At the WC level, LaScO<sub>3</sub> (lanthanum scandium oxide) (R3c) (at the lattice parameters of YScO<sub>3</sub>) shows a calculated smallest direct gap of 4.297 eV. As measured, unstrained LaScO3 (Pnma) has a band gap of 6.0 eV (onset of optical conductivity).

According to r2SCAN, AuK<sub>2</sub>BrCl<sub>3</sub> (Amm2) has a volume of 30.6 Å³/atom.

At the r2SCAN level, Y3WN5 (P63mc) shows a density of 6.20 g/cm³, an energy above competing phases of 0 meV/atom and a cohesive energy of 6.47 eV/atom.

According to r2SCAN+rVV10, KBBr<sub>4</sub> (Pmn2<sub>1</sub>) has an electron effective mass of 1.30 m_e.

At the r2SCAN level, NdCuAg intermetallic (C2/m) shows a density of 8.32 g/cm³, an energy above competing phases of 9 meV/atom and a states at Fermi level of 0.54 per eV per atom.

At the r2SCAN level, Zr<sub>6</sub>IrCo intermetallic (I4/mmm) (at the lattice parameters of Ti<sub>6</sub>IrCo) shows a mean distance to the nearest neighbour of 2.688 Å and a mean distance from the Zr site to its first shell of neighbours of 2.898 Å.

At the r2SCAN+rVV10 level, Rb2K2ZnSb2 (R-3m) shows a formation energy of -0.54 eV/atom.

At the r2SCAN level, Rb3Cu2MgCl9 (P-3m1) shows a magnetic moment of 0.00 μB/atom.

At the r2SCAN level, a (111) slab of YbCoC<sub>2</sub> (ytterbium cobalt carbide) (Amm2) (outermost layer Co, subsurface Yb) shows a work function of 3.43 eV.

At the r2SCAN+rVV10 level, YMnInSe<sub>3</sub> (yttrium manganese indium selenide) (P2<sub>1</sub>/m) shows a volume of 27.6 Å³/atom.

At the r2SCAN+U level, NiLiPO<sub>4</sub> (Cmcm) (temperature: 300 K) shows a lattice thermal conductivity (a) of 9.2 W/(m K), a lattice thermal conductivity (b) of 9.3 W/(m K) and a lattice thermal conductivity (c) of 9.7 W/(m K).

According to r2SCAN, AlTiN<sub>2</sub> (aluminum titanium nitride) (P4/mmm) has a superconducting gap of 0.34 meV, a gap spread of 370 %, a London penetration depth of 40 nm, a coherence length of 290 nm, a Sommerfeld coefficient with phonon enhancement of 3.6 mJ/(K² mol of formula units) and a states of both spins at Fermi level of 0.25 per eV per atom.